Computed values

formula & space group & case & theory & result & measured \\
\hline
CdAlSbTe & Pmn21 & - & r²SCAN+rVV10, harmonic & ratio of upper to lower edge energy of the lowest-energy phonon gap with the r2SCAN meta-GGA (taken as 1 if gapless) 1.12; r2SCAN-calculated energy of zero-point motion 27.9 meV atom⁻¹; phonon entropy at 298 K calculated with r2SCAN 160.4 J/(mol K) & - \\
MgPd2Sb & P4/mmm & - & DFT (r2SCAN) & energy above hull (E_hull) 59 meV atom⁻¹; cohesive energy 3.68 eV atom⁻¹; Fermi-level density of states 0.33 per eV per atom; band-structure Sommerfeld coefficient γ_band 3.12 mJ/(mol K²); mass per unit volume 8.68 g/cm3; formation energy per atom including spin-orbit coupling -0.556 eV atom⁻¹ & - \\
La2Cu4Zn3Al & P-4m2 & - & DFT (r2SCAN) & energy above hull (E_hull) 53 meV atom⁻¹; cohesive energy 3.42 eV atom⁻¹; Fermi-level density of states 0.62 per eV per atom; band-structure Sommerfeld coefficient γ_band 14.6 mJ/(mol K²); mass per unit volume 6.87 g/cm3 & - \\
La2Zn4Al3Sn & P-4m2 & - & DFT (r2SCAN) & energy above hull (E_hull) 34 meV atom⁻¹; cohesive energy 3.25 eV atom⁻¹; Fermi-level density of states 0.29 per eV per atom; band-structure Sommerfeld coefficient γ_band 6.7 mJ/(mol K²); mass per unit volume 5.93 g/cm3; formation energy per atom including spin-orbit coupling -0.470 eV atom⁻¹ & - \\
CaCu2O2 & Pnma & element: Ca & r²SCAN+U, harmonic, at constant volume & harmonic isochoric heat capacity at 298 K from r2SCAN with a Hubbard U correction 104.5 J/(mol K) & - \\
Sc12Ir3Br16 & P-1 & - & r²SCAN+rVV10 & energy above hull (E_hull) 0.0 meV atom⁻¹; cohesive energy 4.77 eV atom⁻¹; Fermi-level density of states 0.28 per eV per atom; band-structure Sommerfeld coefficient γ_band 20.5 mJ/(mol K²); mass per unit volume 4.64 g/cm3; formation energy per atom including spin-orbit coupling -1.636 eV atom⁻¹ & - \\
AlSnSbO6 & P-31c & - & DFT (r2SCAN) & vibrational entropy at 50 K 4.5 J/(mol K); vibrational entropy at 100 K 22.5 J/(mol K); vibrational entropy at 200 K 75.6 J/(mol K); vibrational entropy at 298 K 129.6 J/(mol K); vibrational entropy at 600 K 256.5 J/(mol K); vibrational entropy at 1000 K 364.5 J/(mol K) & - \\
CoNi2Ag3Al6 & Pm & - & PBEsol+DMFT & electronic heat capacity coefficient 12.71 mJ/(mol K²) & - \\
CaLa8Co2 & C2/m & - & DFT (r2SCAN) & energy above hull (E_hull) 67 meV atom⁻¹; cohesive energy 3.89 eV atom⁻¹; Fermi-level density of states 0.94 per eV per atom; band-structure Sommerfeld coefficient γ_band 24.3 mJ/(mol K²); mass per unit volume 5.88 g/cm3 & - \\
PdAuTeO6 & C2/c & - & DFT (r2SCAN) & constant-volume heat capacity at 50 K 28.8 J/(mol K); constant-volume heat capacity at 100 K 68.4 J/(mol K); constant-volume heat capacity at 200 K 131.4 J/(mol K); constant-volume heat capacity at 298 K 168.3 J/(mol K); constant-volume heat capacity at 600 K 207.0 J/(mol K); constant-volume heat capacity at 1000 K 217.8 J/(mol K) & - \\
CsTlPuTe3 & P2_1/m & - & r²SCAN+rVV10 & energy above hull (E_hull) 66 meV atom⁻¹; cohesive energy 3.40 eV atom⁻¹; Fermi-level density of states 0.37 per eV per atom; band-structure Sommerfeld coefficient γ_band 5.28 mJ/(mol K²); mass per unit volume 6.74 g/cm3; formation energy per atom including spin-orbit coupling -1.005 eV atom⁻¹ & - \\
Sc8MgC5 & C2/m & - & DFT (r2SCAN) & energy above hull (E_hull) 26 meV atom⁻¹; cohesive energy 5.69 eV atom⁻¹; Fermi-level density of states 0.39 per eV per atom; band-structure Sommerfeld coefficient γ_band 13.0 mJ/(mol K²); mass per unit volume 3.13 g/cm3 & - \\
Ca4SiP4 & P4_2/nmc & - & DFT (r2SCAN) & constant-volume heat capacity at 50 K 39.6 J/(mol K); constant-volume heat capacity at 100 K 114.3 J/(mol K); constant-volume heat capacity at 200 K 180.0 J/(mol K); constant-volume heat capacity at 298 K 201.6 J/(mol K); constant-volume heat capacity at 600 K 218.7 J/(mol K); constant-volume heat capacity at 1000 K 222.3 J/(mol K) & - \\
Mo2IrGe2 & P4/mbm & - & PBEsol+DMFT & electronic heat capacity coefficient 17.010 mJ/(mol K²) & - \\
Pd3AuSb8 & R-3 & (0001) surface plane, 7.5 Å film & PBEsol+DMFT & electronic heat capacity coefficient 14.20 mJ/(mol K²) & - \\
PtNiS4 & P-1 & - & PBEsol+DMFT & electronic heat capacity coefficient 5.436 mJ/(mol K²) & - \\
MnInCr4Se8 & F-43m & - & DFT (r2SCAN) & constant-volume heat capacity at 50 K 101 J/(mol K); constant-volume heat capacity at 100 K 223 J/(mol K); constant-volume heat capacity at 200 K 307 J/(mol K); constant-volume heat capacity at 298 K 329 J/(mol K); constant-volume heat capacity at 600 K 344 J/(mol K); constant-volume heat capacity at 1000 K 347 J/(mol K) & - \\
Ag8Ga2Al3 & C2/m & - & DFT (r2SCAN) & energy above hull (E_hull) 81 meV atom⁻¹; cohesive energy 3.00 eV atom⁻¹; Fermi-level density of states 0.25 per eV per atom; band-structure Sommerfeld coefficient γ_band 7.7 mJ/(mol K²); mass per unit volume 7.85 g/cm3 & - \\
AmNi2GeP & I4mm & - & DFT (r2SCAN) & energy above hull (E_hull) 0.0 meV atom⁻¹; cohesive energy 4.54 eV atom⁻¹; Fermi-level density of states 0.71 per eV per atom; band-structure Sommerfeld coefficient γ_band 8.40 mJ/(mol K²); mass per unit volume 9.95 g/cm3; formation energy per atom including spin-orbit coupling -0.789 eV atom⁻¹ & - \\
Sr2HfAlO6 & Fm-3m & - & DFT (PBEsol) & lowest zone-centre optic mode frequency (negative when imaginary) 69.71 1/cm; average linear CTE at room temperature 8.062 10⁻⁶/K; Grüneisen coefficient at a temperature of 300 K 1.455; molar heat capacity at constant pressure and 300 K 206.5 J/(mol K); S_298.15 231.1 J/(mol K) & - \\
BaAu2S2 & I4_1/amd & - & r²SCAN+rVV10 & 300 K volume 26.55 A^3/atom; density at room temperature 7.45 g/cm3; static bulk modulus B_0 40 GPa; K(T = 0 K) 40 GPa; K(T = 300 K) 39 GPa; heat capacity at constant pressure (T = 300 K) 117.5 J/(mol K) & volume 26.10 Å³/atom (293 K, diffraction) \\
BaZn3 & R-3m & - & DFT (r2SCAN) & energy above hull (E_hull) 14 meV atom⁻¹; cohesive energy 1.84 eV atom⁻¹; Fermi-level density of states 0.56 per eV per atom; band-structure Sommerfeld coefficient γ_band 5.28 mJ/(mol K²); mass per unit volume 5.67 g/cm3 & - \\
PdSnS2 & R-3m & on the lattice of PdSnSe2 & PBEsol+DMFT & electronic heat capacity coefficient 9.504 mJ/(mol K²) & - \\
CaMnRhAsP & Imm2 & - & PBEsol+DMFT & electronic heat capacity coefficient 7.570 mJ/(mol K²) & - \\